Computed values

| Formula | Space group | Method | Molar heat capacity at constant volume at 50 K [J/(mol K)] | Molar heat capacity at constant volume at 100 K [J/(mol K)] | Molar heat capacity at constant volume at 200 K [J/(mol K)] | Molar heat capacity at constant volume at 298 K [J/(mol K)] | Molar heat capacity at constant volume at 600 K [J/(mol K)] | Molar heat capacity at constant volume at 1000 K [J/(mol K)] | measured |
|---|---|---|---|---|---|---|---|---|---|
| scheelite-type rubidium metaperiodate (RbIO4) | - | DFT (r2SCAN) | 45.0 | 75.0 | 103.2 | 118.2 | 138.0 | 145.2 | - |
| CsNaSe | P4/nmm | r²SCAN+rVV10 | 39.3 | 60.3 | 70.5 | 72.9 | 74.4 | 74.7 | - |
| NaCaAlF$_6$·H$_2$O | No. 14 | DFT (r2SCAN) | 30 | 94 | 179 | 218 | 260 | 276 | - |
| CaInVF$_6$ | No. 149 | r²SCAN+U | 61.2 | 110.7 | 171.0 | 196.2 | 216.9 | 221.4 | - |
| ordered In$_{0.5}$Ga$_{0.5}$S | No. 140 | DFT (r2SCAN) | 16.8 | 29.6 | 41.8 | 45.8 | 48.8 | 49.4 | - |
| ordered Ba$_{0.5}$Sr$_{0.5}$Te$_2$ | No. 125 | r²SCAN+rVV10 | 44.7 | 63.9 | 71.7 | 73.5 | 74.4 | 74.7 | - |
| thallium dodecahydro-closo-dodecaborate (Tl2B12H12) | No. 202 | DFT (r2SCAN) | 75 | 94 | 153 | 250 | 437 | 536 | - |
| Ba$_3$Tm$_4$O$_9$ | No. 155 | DFT (r2SCAN) | 96 | 194 | 296 | 341 | 382 | 392 | - |
| KOH·H$_2$O | No. 14 | DFT (r2SCAN) | 22.2 | 46.2 | 67.2 | 79.8 | 104.4 | 121.2 | - |
| BaLaTe$_4$ | No. 12 | r²SCAN+rVV10 | 91.2 | 129.6 | 144.0 | 147.0 | 148.8 | 149.4 | - |
| Tl$_3$Sc$_3$PaS$_8$ | No. 166 | r²SCAN+rVV10 | 120 | 228 | 321 | 348 | 368 | 372 | - |
| FeScF$_6$ | No. 148 | r²SCAN+U | 30.4 | 80.8 | 140.0 | 166.4 | 189.6 | 196.0 | - |
| SrYAgSe$_2$S | No. 63 | DFT (r2SCAN) | 61.2 | 109.2 | 136.8 | 143.4 | 148.2 | 148.8 | - |
| Cu2SnS3 | Cmc21 | DFT (r2SCAN) | 45.6 | 86.4 | 125.4 | 137.4 | 146.4 | 148.2 | Cu2SnS3 (phase not stated): heat capacity = 151 J/(mol K) (300 K) |
| magnesium hydroxide fluoride (Mg(OH)F) | No. 62 | DFT (r2SCAN) | 4.4 | 20.8 | 50.4 | 66.4 | 83.6 | 89.6 | - |
| HfPdGa | No. 190 | DFT (r2SCAN) | 27.0 | 54.0 | 68.4 | 71.7 | 74.1 | 74.7 | - |
| La4N2Te2S | C2/m | r²SCAN+rVV10 | 79.2 | 140.4 | 187.2 | 204.3 | 218.7 | 222.3 | - |
| NaNbSe$_2$ | No. 194 | DFT (r2SCAN) | 22.0 | 58.8 | 86.0 | 93.2 | 98.0 | 99.2 | - |
| gamma-indium(II) selenide (InSe) | - | r²SCAN+rVV10 | 21.2 | 36.4 | 45.6 | 47.8 | 49.4 | 49.8 | heat capacity = 49.42 J/(mol K) (298.15 K, adiabatic calorimetry) |
| MgZnSe2 | Pna21 | r²SCAN+rVV10 | 30.8 | 61.2 | 86.0 | 92.8 | 98.0 | 99.2 | - |
| Cs3Co2F9 | C2/c | r²SCAN+U | 108 | 192 | 276 | 309 | 337 | 344 | - |
| Sr$_6$HoSc(BO$_3$)$_6$ | No. 148 | DFT (r2SCAN) | 106 | 266 | 445 | 544 | 691 | 752 | - |
| Ca4P6N12S | I-43m | DFT (r2SCAN) | 44 | 129 | 264 | 354 | 485 | 536 | - |
| lanthanum aluminum germanide (LaAlGe) | No. 109 | DFT (r2SCAN) | 23.4 | 47.4 | 64.5 | 69.6 | 73.5 | 74.4 | - |